r²SCAN run on triclinic Mn8NbSc3 (P1, triclinic) finished: normalized volume derivative of the magnetic moment, (V/M)(dM/dV) = 1.16, bulk modulus B = 67.3 GPa
r²SCAN run on rhombohedral Ca3MnNi8 (R3m, rhombohedral) finished: normalized volume derivative of the magnetic moment, (V/M)(dM/dV) = 0.67, bulk modulus B = 112 GPa
r²SCAN run on tetragonal Mn2Ni9Sn (P4/mmm, tetragonal) finished: normalized volume derivative of the magnetic moment, (V/M)(dM/dV) = 0.72, bulk modulus B = 184 GPa
r2SCAN+U run on FePd2F8 (C2/m) finished: normalized volume derivative of the magnetic moment, (V/M)(dM/dV) = 0.04, bulk modulus B = 44.4 GPa
r²SCAN run on NiTe2 (Pa-3) finished: normalized volume derivative of the magnetic moment, (V/M)(dM/dV) = 4.20, bulk modulus B = 49.6 GPa; vs experimental value: NiTe2 (P-3m1): bulk modulus 53.3 GPa (synchrotron powder XRD at room temperature)
r²SCAN run on tetragonal Al2Cr3Fe (P4mm, tetragonal) finished: normalized volume derivative of the magnetic moment, (V/M)(dM/dV) = 1.54, bulk modulus B = 122 GPa
r²SCAN run on triclinic Al3Mn2 (P-1, triclinic) finished: normalized volume derivative of the magnetic moment, (V/M)(dM/dV) = 1.14, bulk modulus B = 95.7 GPa
r²SCAN run on TiCo2Ga5 (I4/mmm) finished: normalized volume derivative of the magnetic moment, (V/M)(dM/dV) = 5.30, bulk modulus B = 133 GPa